Formula; Space group; System; Theory; Remark; Result; experimental value
Ag1 Sc1 Se3 Sr1; P2₁/m; negative charge carriers (e⁻); r2SCAN + SOC; The undoped crystal's own electrons and holes change the coefficient by 10 μV/K or more up to 10¹⁸ per cm³ at 900 K, and the second set's often at heavier doping and lower temperature too. Those values hang on the gap, and on giving electrons and holes the same relaxation time. r2SCAN usually makes a gap too narrow. HSE06 gives these bands a gap of 1.40 eV; "Seebeck coefficient (1e+18 cm⁻³ doping, 900 K) -471 μV K⁻¹; Seebeck coefficient (1e+19 cm⁻³ doping, 900 K) -394 μV K⁻¹; Seebeck coefficient (1e+20 cm⁻³ doping, 900 K) -205 μV K⁻¹; Seebeck coefficient (1e+21 cm⁻³ doping, 900 K) -59 μV K⁻¹"; -
fergusonite yttrium niobate; -; -; HSE06; -; calculated band gap 5.23 eV; band gap = 4.1 eV (powder, absorption edge and luminescence excitation)
C5 Nb1 Si3 Ti1; P3m1; -; PBEsol; -; calculated band gap 0.00 eV; -
Bi6 O15 P2 Zn1; C2; -; r²SCAN; -; "rigidity modulus 25.8 GPa; Young modulus 67.5 GPa; Poisson's coefficient ν 0.31; D_calc 7.82 g/cm3; bulk modulus 57.8 GPa; elastic anisotropy index Aᵁ 2.2"; -
Sr3YIrO6; R-3c; -; r²SCAN; -; "large-polaron binding energy for holes 249 meV; large-polaron binding energy for electrons 191 meV"; -
CuIn2PSe2; I-4m2; -; r2SCAN + SOC; The undoped crystal's own electrons and holes change the coefficient by 10 μV/K or more up to 10¹⁸ per cm³ at 300 K, up to 10¹⁹ at 600 K and up to 10²⁰ at 900 K, and the second set's often at heavier doping and lower temperature too. Those values, of which some even have their sign reversed, hang on the gap, and on giving electrons and holes the same relaxation time. r2SCAN usually makes a gap too narrow; "Seebeck coefficient at zero doping and T = 600 K -101 μV K⁻¹; Seebeck coefficient at zero doping and T = 900 K -84 μV K⁻¹"; -
a-O₇₅W₂₅; -; point defect Ta_W, site-averaged; HSE06; "this method failed its lab check; a learned potential made the glass"; "(0/−) acceptor level above the valence band 1.11 eV; (0/−) acceptor level below the conduction band 2.66 eV"; -
C4 Ni13 Yb4; Cmmm; -; r²SCAN; -; "5d-projected electron count per Yb site in the occupied bands 2.2; centre of gravity of the occupied Yb 5d states with respect to the Fermi energy -3.17 eV; 4f-projected electron count per Yb site in the occupied bands 13.5; centre of gravity of the occupied Yb 4f states with respect to the Fermi energy -1.00 eV; 3d-projected electron count per Ni site in the occupied bands 8.8; centre of gravity of the occupied Ni 3d states with respect to the Fermi energy -2.06 eV"; -
Be3 Li1 Mg2 Sc1 Se10 Zn3; Pm; -; HSE06; -; calculated band gap 2.54 eV; -
FeB; P-6m2; -; LDA; -; lowest zone-center optical phonon frequency (negative if imaginary) 593.5 cm⁻¹; -
In4 Pd1 Sr1; Cmcm; -; a learned potential, harmonic, on a structure that the potential relaxed and DFT didn't; -; "MLIP-predicted lowest ω_opt(Γ) (< 0 if imaginary) 44 cm⁻¹; MLIP highest zone-center phonon frequency without the non-analytical correction 186 cm⁻¹; MLIP-predicted frequency of the softest cell-doubling mode (negative for an unstable mode) 30 cm⁻¹; largest imaginary phonon frequency from a machine-learning potential (given as negative, 0 if none) 0 cm⁻¹; highest phonon wavenumber calculated with a machine-learning force field 189 cm⁻¹; ⟨ωph⟩ (ML potential) 104 cm⁻¹"; -
Ga1 In1 S3; Cmc2₁; temperature: 300 K; r2SCAN+rVV10; -; "wavenumber below which modes carry 50% of the heat in a polycrystal with 100 nm grains 50 cm⁻¹; wavenumber below which modes carry 90% of the heat in a polycrystal with 100 nm grains 122 cm⁻¹"; -